Simulation summary

YNiGa2 [No. 166], lattice fixed to that of YNiSi2 by r2SCAN => phonon-limited basal-plane resistivity at room temperature 16.06 micro-ohm cm, phonon contribution to the c-axis resistivity at room temperature 53.69 micro-ohm cm, electron-phonon coupling parameter 0.432, mean free path of electrons at room temperature 6.923 nm
TiP [R3m] by PBEsol (remark: doubtful) => phonon-limited basal-plane resistivity at room temperature 25.35 micro-ohm cm, phonon contribution to the c-axis resistivity at room temperature 47.75 micro-ohm cm, electron-phonon coupling parameter 0.115, mean free path of electrons at room temperature 11.53 nm
PdNiSi [No. 129], lattice fixed to that of PdNiGe by r2SCAN => phonon-limited basal-plane resistivity at room temperature 12.88 micro-ohm cm, phonon contribution to the c-axis resistivity at room temperature 13.34 micro-ohm cm, electron-phonon coupling parameter 0.146, mean free path of electrons at room temperature 22.93 nm
Ni3Sn [No. 194] by PBEsol => phonon-limited basal-plane resistivity at room temperature 16.34 micro-ohm cm, phonon contribution to the c-axis resistivity at room temperature 6.478 micro-ohm cm, electron-phonon coupling parameter 0.148, mean free path of electrons at room temperature 12.93 nm; vs expt.: resistivity 6.5 μΩ cm (single crystal, 300 K, resistivity with current along c)
AuPd3 [No. 139] by r2SCAN => phonon-limited basal-plane resistivity at room temperature 10.83 micro-ohm cm, phonon contribution to the c-axis resistivity at room temperature 15.91 micro-ohm cm, electron-phonon coupling parameter 0.298, mean free path of electrons at room temperature 11.93 nm
LaAl [I4/mmm] by r2SCAN => phonon-limited basal-plane resistivity at room temperature 94.50 micro-ohm cm, phonon contribution to the c-axis resistivity at room temperature 68.44 micro-ohm cm, electron-phonon coupling parameter 0.595, mean free path of electrons at room temperature 3.562 nm
MgLaNi2As2 [No. 164] by r2SCAN => phonon-limited basal-plane resistivity at room temperature 48.93 micro-ohm cm, phonon contribution to the c-axis resistivity at room temperature 43.32 micro-ohm cm, electron-phonon coupling parameter 0.483, mean free path of electrons at room temperature 4.042 nm
AlAu [No. 164], 4/4 superlattice by r2SCAN => phonon-limited basal-plane resistivity at room temperature 9.089 micro-ohm cm, phonon contribution to the c-axis resistivity at room temperature 9.267 micro-ohm cm, electron-phonon coupling parameter 0.462, mean free path of electrons at room temperature 11.75 nm; vs expt.: AlAu (monoclinic B31, P21/m): resistivity 12.4 μΩ cm
LaHfNi2Ge2 [No. 164] by r2SCAN => phonon-limited basal-plane resistivity at room temperature 46.27 micro-ohm cm, phonon contribution to the c-axis resistivity at room temperature 51.67 micro-ohm cm, electron-phonon coupling parameter 0.548, mean free path of electrons at room temperature 4.744 nm